Simulation summary

According to DFT-r2SCAN, CuTmPr2S5 [Cmc2_1, no. 36] has an effective hole mass parallel to a of 0.36 m₀, a hole eff. mass (c direction) of 1.3 m₀ and a m*h,b of 5.9 m₀.
According to DFT-r2SCAN, Y8CN3S3 [R-3m, no. 166] has an Y 4d orbital occupancy per atom of 1.7, an occupied Y 4d band center relative to the Fermi level of -3.04 eV, a C 2p orbital occupancy per atom of 3.3, an occupied C 2p band center relative to the Fermi level of -2.31 eV, a N 2p orbital occupancy per atom of 4.2 and an occupied N 2p band center relative to the Fermi level of -3.65 eV.
At the optB88-vdW level, BaCuAg2In [I4mm] (+3% uniaxial strain along [001]) shows a density of states within about 0.2 eV of the Fermi energy of 0.533 states/eV per atom.
According to DFT-HSE06, C10H9ClN4S [P-1, no. 2] has a calculated smallest direct band-gap energy Eg,dir of 3.09 eV and a calculated electronic band gap Eg with SOC included of 3.02 eV.
In experiments on In2MnNiO6 (P21/c), the ordered moment is 2.17 μB (for Ni, 1.5 K, neutron powder diffraction) and the ordered moment is 3 μB (for Mn, 1.5 K, neutron powder diffraction). At the r2SCAN+U level, double perovskite In2MnNiO6 shows a magnetic moment at the Ni site of 1.66 μ_B and a magnetic moment at the Mn site of 2.73 μ_B.
At the DFT-r2SCAN level, La4Pt [I4/m] shows a spectral width of the indefinite-permittivity range of 0.00 eV and an average interband contribution to Im(ε) in the 800–2500 nm range of 47.
At the r2SCAN+rVV10 level, R-3m Ba3Nb2O8(01-15) on F-43m AlSb(110) shows an ideal work of separation of 0.968 J/m^2, a minimum distance across the interface d_min of 1.78 angstrom and an interface dipole potential step ΔV of -1.27 eV.
At the DFT-r2SCAN level, Hf3Cu4Si2 [P-62m] shows a bare intraband plasma frequency ħω_p of 2.47 eV, a lowest principal unscreened plasma frequency of 2.42 eV, a lowest plasmon energy of 17.08 eV, an αs (opaque sample) of 48 %, a visible light transmittance of a 10 nm film of 20 % and a spectral width of the indefinite-permittivity range of 0.00 eV.
According to DFT-r2SCAN, Al6Ga3Ag [Cmc2_1, no. 36] has a volume per atom of 17.6 A^3/atom.
According to DFT-r2SCAN, CuCo6Ti5 [Immm, no. 71] has an elastic tensor component C44 of 97.8 GPa, an elastic tensor component C55 of 73.1 GPa and an elastic tensor component C66 of 101 GPa.
At the Boltzmann equation in PET-MAD, on a structure that the potential relaxed and DFT didn't level, SnMgCu2Te4 [I-42m, no. 121] (temperature: 300) shows a mean LTC at room temperature (phonon Boltzmann equation, machine-learned force field) of 7.04 W/m·K, a lattice contribution to the thermal conductivity at room temperature, maximum over all directions (Boltzmann transport, machine-learnt potential) of 7.46 W/m·K, a lattice contribution to the thermal conductivity at room temperature, minimized over direction (Boltzmann equation, ML interatomic potential) of 6.20 W/m·K, a max-to-min anisotropy ratio of the phonon thermal conductivity at room temperature from BTE calculations with a machine-learned force field of 1.20, a directionally averaged lattice thermal conductivity κL of the isotopically pure crystal at room temperature from the phonon BTE with an ML potential of 7.19 W/m·K and an average phonon linewidth-to-frequency ratio at room temperature from the Boltzmann transport equation with a machine-learned interatomic potential of 1.26 %.
At the r2SCAN+rVV10 level, Mg2Ga2S5 [P-3m1] (at 600 K) shows a force from third-order IFCs as % of that from second-order IFCs at classical thermal displacements of 26, a % of heat-carrying phonon scattering from 4ph processes of 14 and a coherence contribution to lattice thermal conductivity in percent of 6.
At the DFT-r2SCAN level, Bi and In on each other's sites in BiInO3 [Pna21] (charge: 0) shows an energy cost of swapping two nearby atoms of 1.35 eV.
According to DFT-r2SCAN, HgBaK2F6 [P2_1/c, no. 14] has a magnitude of e²qQ/h at the Ba site of 29.6 MHz and a frequency of the uppermost Ba NQR line of 14.9 MHz.
At the r2SCAN+rVV10 level, (O2)Al2F7 [P-1] shows a density of 3.00 g/cc and a cohesion energy of 4.62 eV atom⁻¹.
At the DFT-r2SCAN level, ZnIrRhFe [F-43m, no. 216] shows a Fe 3d orbital occupancy per atom of 6.4, an occupied Fe 3d band center relative to the Fermi level of -3.54 eV, a Rh 4d orbital occupancy per atom of 8.5, an occupied Rh 4d band center relative to the Fermi level of -2.48 eV, an Ir 5d orbital occupancy per atom of 8.3 and an occupied Ir 5d band center relative to the Fermi level of -2.63 eV.
At the DFT-PBEsol level, the (213) surface of Rh2TiSn [I4/mmm] shows an E_vac − EF of 4.02 eV.
According to r2SCAN+rVV10, CdPb2O2Br2 [C2/m, no. 12] has an energy above the ground-state hull of 0.0 meV atom⁻¹, a cohesion energy of 3.58 eV atom⁻¹, a density of 7.46 g/cc and a formation energy per atom including spin-orbit coupling of -1.192 eV atom⁻¹.
According to r2SCAN + SOC, HfZr2N4 [Cmcm] (remark: The undoped crystal's own electrons and holes change the coefficient by 10 μV/K or more up to 10¹⁸ per cm³ at 300 K, up to 10¹⁹ at 600 K and up to 10²⁰ at 900 K, and the second set's often at heavier doping and lower temperature too. Those values, of which some even have their sign reversed, hang on the gap, and on giving electrons and holes the same relaxation time. r2SCAN usually makes a gap too narrow. HSE06 gives these bands a gap of 0.71 eV) has an intrinsic σ/τ along the a axis at room temperature of 0.012 ×10¹⁸ per Ω m s, an intrinsic σ/τ along the a axis at 600 K of 0.45 ×10¹⁸ per Ω m s, an intrinsic σ/τ along the a axis at 900 K of 2.0 ×10¹⁸ per Ω m s, a σb/τ (undoped, 300 K) of 0.010 ×10¹⁸ per Ω m s, a σb/τ (undoped, 600 K) of 0.31 ×10¹⁸ per Ω m s and a σb/τ (undoped, 900 K) of 1.2 ×10¹⁸ per Ω m s.
According to HSE06 + SOC, positive charge carriers (holes) in Sc2CaO4 [Cmcm, no. 63] has a thermoelectric power at 600 K and a carrier density of 1e+18 cm⁻³ of 721 μV/K, a thermoelectric power at 600 K and a carrier density of 1e+19 cm⁻³ of 523 μV/K, a thermoelectric power at 600 K and a carrier density of 1e+20 cm⁻³ of 326 μV/K and a thermoelectric power at 600 K and a carrier density of 1e+21 cm⁻³ of 144 μV/K.
At the r2SCAN+U level, ZnMnF6 [R-3] shows an rms displacement of Zn along c at 298 K of 0.085 angstrom, a Zn RMS displacement ⊥ c at 298 K of 0.090 angstrom, an rms displacement of Mn along c at 298 K of 0.073 angstrom, a Mn RMS displacement ⊥ c at 298 K of 0.079 angstrom, an rms displacement of F along c at 298 K of 0.110 angstrom and a F RMS displacement ⊥ c at 298 K of 0.109 angstrom.
At the BEEF-vdW level, a Zn3AuPt2(110) slab [P4/mmm, no. 123] (8.0 Å slab) (remark: doubtful: it includes the strain energy of another functional's geometry) shows a surface energy σ of 1.17 J/m^2.
According to r2SCAN+rVV10, C14H14Cl2N4Zn [P2_1, no. 4] has a me*[010] of 3.9 m₀, an effective electron mass at 2° to the c direction of 5.5 m₀ and a conduction-band effective mass 2° off the bc-plane normal of 7.5 m₀.
According to DFT-r2SCAN, V12PbAs3 [Fm-3] has a density of 7.909 g/cc, a mean nearest-neighbour distance of 2.415 angstrom, a unit-cell edge length a of 9.569 angstrom and an average of the 12 shortest interatomic distances from the Pb site of 2.757 angstrom.
At the DFT-HSE06 level, BiAg2Na4P [Amm2, no. 38] shows a calculated energy band gap of 1.09 eV.
At the r2SCAN+rVV10 level, LiInI4 [P21/c] shows a Vzz at the Li nucleus of 0.031 ×10²¹ V/m², an asymmetry parameter of the electric field gradient at Li of 0.49, a magnitude of e²qQ/h at the Li site of 0.030 MHz, a frequency of the uppermost Li NQR line of 0.016 MHz, a Vzz at the In nucleus of 4.14 ×10²¹ V/m² and an asymmetry parameter of the electric field gradient at In of 0.98.
At the PET-OMat-S (machine-learned potential) level, Sn2Ca [P-3m1, no. 164] shows a lowest zone-center optical phonon frequency (negative if imaginary) of 118.2 cm^-1.
At the DFT-r2SCAN level, Nb7TaLi8O24 [R3, no. 146] shows an rms displacement of Li along c at 298 K of 0.133 angstrom, a Li RMS displacement ⊥ c at 298 K of 0.114 angstrom, an rms displacement of Ta along c at 298 K of 0.056 angstrom, a Ta RMS displacement ⊥ c at 298 K of 0.061 angstrom, an rms displacement of Nb along c at 298 K of 0.058 angstrom and a Nb RMS displacement ⊥ c at 298 K of 0.063 angstrom.
According to DFT-HSE06, HgPd5P [P4/mmm, no. 123] has a density of states within about 0.4 eV of the Fermi energy of 0.281 states/eV per atom.
According to PBEsol+DMFT at 600 K, paramagnetic, Cu4PdAl5O10 [C2/m] has a DFT+DMFT mass enhancement factor of 1.29, a linear specific-heat coefficient γ (DMFT, per f.u.) of 21.8 mJ/(mol K²), a largest equal-time local moment along one axis in DMFT of 0.80 μ_B, a largest long-lived local moment along one axis in paramagnetic DMFT of 0.26 μ_B and an Eg (DMFT, paramagnetic) of 0.0 eV.
At the DFT-r2SCAN level, ordered Ta0.8125Nb0.1875 [Amm2, no. 38] shows an interband part of Im ε(ω) at a photon energy of 3 eV of 16 and an interband part of Im ε(ω) at a photon energy of 5 eV of 17.
At the DFT-r2SCAN level, a substitutional titanium impurity at the zirconium site (Ti_Zr) in Nb4Ta3Zr [P4/mmm, no. 123] (substitution level 1/4) shows a unit-cell edge length a of 4.698 angstrom, a lattice constant c of 6.664 angstrom, an average of the 8 shortest interatomic distances from the doping site of 2.865 angstrom and a relative change in volume per atom of -0.876 %.